bcc elemental iron
functional: EAM (force field)
V/N: 11.6 Å³ per atom
experimental value: volume 11.78 Å³/atom (diffraction)

AlIn2N3 (P-3m1)
functional: DFT-PBE
V/N: 11.5 Å³ per atom

ordered In0.5Al0.5N (R-3m)
functional: DFT (LDA)
V/N: 10.2 Å³ per atom

barium silicide (R-3m)
functional: DFT-PBE
V/N: 27.7 Å³ per atom
experimental value: BaSi2 (P-3m1): volume 25.20 Å³/atom (diffraction)

chalcopyrite CdSnAs2 (I-42d)
functional: DFT-PBEsol
V/N: 28.0 Å³ per atom

ordered As2Te1.5S1.5 (Pc)
functional: r2SCAN+rVV10
V/N: 27.1 Å³ per atom

K4H3F (Pm-3m)
functional: DFT-PBEsol
V/N: 20.5 Å³ per atom

ZnKAs (P63/mmc)
functional: PET-OMat-S (machine-learned potential)
V/N: 27.4 Å³ per atom
experimental value: volume 26.43 Å³/atom (diffraction)

zinc metaborate (Pc)
functional: DFT-r2SCAN
V/N: 8.4 Å³ per atom

δ-tantalum oxide nitride
functional: DFT-HSE06
V/N: 13.0 Å³ per atom
experimental value: TaON (P21/c): volume 10.76 Å³/atom (diffraction)

ScI2Cl (Immm)
functional: r2SCAN+rVV10
V/N: 34.2 Å³ per atom

AgLuF4 (Pnma)
functional: DFT-HSE06
V/N: 13.0 Å³ per atom